First-principles data

Sr<sub>2</sub>Ge (space group Pnma, no. 62) by PET-OMAD-S (machine-learned potential) -> bulk modulus B<sub>0</sub> 28 GPa
ZrNbC (space group R3m, no. 160) by PBEsol -> bulk modulus B<sub>0</sub> 171 GPa
2H-LiNbSe<sub>2</sub> by r2SCAN -> bulk modulus B<sub>0</sub> 71 GPa
BC<sub>6</sub> (space group R-3, no. 148) by r2SCAN -> bulk modulus B<sub>0</sub> 377 GPa
LaRh (space group Cmcm) by r2SCAN -> bulk modulus B<sub>0</sub> 80 GPa
ZrVC (space group R3m, no. 160) by PBEsol -> bulk modulus B<sub>0</sub> 167 GPa
NaZnP (space group P4/nmm, no. 129) by PBEsol -> bulk modulus B<sub>0</sub> 49 GPa
UPS (space group I4/mmm, no. 139) by r²SCAN+rVV10 -> bulk modulus B<sub>0</sub> 92 GPa
SmGaSb<sub>2</sub> (space group C222<sub>1</sub>, no. 20) by r2SCAN -> bulk modulus B<sub>0</sub> 66 GPa
ordered Na<sub>0.2</sub>Li<sub>0.8</sub>F (space group R-3m, no. 166) by r2SCAN -> bulk modulus B<sub>0</sub> 71 GPa
ordered ZnS<sub>0.5</sub>Te<sub>0.5</sub> (space group P3m1, no. 156), biaxially strained by -3% in the (0001) plane by PBEsol -> bulk modulus B<sub>0</sub> 72 GPa
La<sub>3</sub>B<sub>12</sub>O<sub>2</sub> (space group I4/mmm, no. 139) by PBE -> bulk modulus B<sub>0</sub> 153 GPa
TiNbN2 (space group P-3m1) by PBEsol -> bulk modulus B<sub>0</sub> 316 GPa
rocksalt BaSe by PBEsol -> bulk modulus B<sub>0</sub> 40 GPa; vs observed: bulk modulus = 36 GPa (NaCl type, mean cation polyhedral modulus, equals crystal's by symmetry)
B2 IrAl (space group Pm-3m), at 10 GPa by PET-OMAD-S (machine-learned potential) -> bulk modulus B<sub>0</sub> 276 GPa
TiNbC (space group P3m1, no. 156) by PET-OMat-S (machine-learned potential) (remark: doubtful: the cell is unstable against strain in DFT) -> bulk modulus B<sub>0</sub> 166 GPa
orthorhombic perovskite CaMnO<sub>3</sub> by r²SCAN+U -> bulk modulus B<sub>0</sub> 194 GPa; vs observed: bulk modulus = 154.4 GPa (orthorhombic perovskite, powder, energy-dispersive XRD under pressure)
RbNbS2 (space group P63/mmc) by r2SCAN -> bulk modulus B<sub>0</sub> 76 GPa
Be2C (space group Fm-3m) by r²SCAN+rVV10 -> bulk modulus B<sub>0</sub> 208 GPa
Fe<sub>2</sub>GaSb (space group P2<sub>1</sub>, no. 4) by SevenNet-0 (machine-learned potential) -> bulk modulus B<sub>0</sub> 125 GPa
ordered Cd<sub>0.75</sub>Hg<sub>0.25</sub>S (space group P-4m2, no. 115) by PET-OMAD-S (machine-learned potential) -> bulk modulus B<sub>0</sub> 60 GPa
YBCS (space group Immm, no. 71) by r2SCAN -> bulk modulus B<sub>0</sub> 128 GPa
OsO<sub>2</sub> (space group P4<sub>2</sub>/mnm, no. 136) by PET-OMAD-S (machine-learned potential) -> bulk modulus B<sub>0</sub> 289 GPa
Cs<sub>4</sub>H<sub>3</sub>F (space group Pm-3m, no. 221) by PBEsol -> bulk modulus B<sub>0</sub> 13 GPa